DFT results

rhombohedral RbSc4Se5 [R3m] by r2SCAN+rVV10 => spectral width of the transparent region above the lowest plasmon frequency 0.00 eV, width of the photon-energy interval showing hyperbolic behaviour 0.12 eV, C* (CIE L*C*h) 20, CIE 1976 lightness (L*) 39, CIE a* 6, b* (yellowness/blueness) -19
wurtzite boron phosphide [P6_3mc], +1% uniaxial strain along [0001] by DFT-PBEsol => calculated E_gap 0.82 eV [lab value: unstrained BP (sphalerite): band gap 2.1 eV (298 K, approximate)]
merenskyite (palladium ditelluride) by r2SCAN+rVV10 => volume per atom 24.5 Å3/atom [lab value: volume 23.90 Å³/atom (113 K, diffraction)]
tetragonal Sc2InN3 [I4/mmm], +1.5% biaxial strain in the (001) plane, other dimensions held by r2SCAN+rVV10 (remark: doubtful) => harmonic average of the effective mass of holes over crystal directions 0.396 m_0
B11 ZrAg [P4/nmm], +1.2% uniaxial strain along [110] by DFT (LDA) => volume per atom 19.0 Å3/atom [lab value: unstrained ZrAg (P4/nmm): volume 19.85 Å³/atom (diffraction)]
tetragonal GaBP2 [P-4m2] by DFT (LDA) => lowest optical phonon frequency at Γ (imaginary shown as negative) 159.6 cm^-1
orthorhombic Mg3B4 [Immm] by DFT-r2SCAN => formation enthalpy -0.06 eV/atom
orthorhombic CsCu2I3 [Cmcm] by DFT-HSE06 => calculated minimum vertical gap between the valence and conduction bands 3.24 eV
orthorhombic AcAu [Cmcm] by isotropic Eliashberg theory in PBEsol => superconducting Tc within the isotropic approximation to Eliashberg theory 0.0 K
rock salt zirconium carbide [Fm-3m], +1.12% shear strain between [110] and [001] by revPBE => DOS near EF (about ±0.2 eV) 0.155 states/eV per atom, mean Fermi velocity ⟨vF⟩ 5.510 10⁵ m/s, polarization-averaged intraband plasma energy 3.172 eV, orientationally averaged ρλ figure of merit 31.72 10⁻¹⁶ Ω m², total energy per atom referenced to zero strain 0.800 meV atom⁻¹, τ_shear 1.726 GPa
rhombohedral Li2CaMo2N4 [R-3m] by DFT-r2SCAN => formation enthalpy -0.92 eV/atom
monoclinic CaLaAgS3 [C2/m] by r2SCAN+rVV10 => formation enthalpy -1.85 eV/atom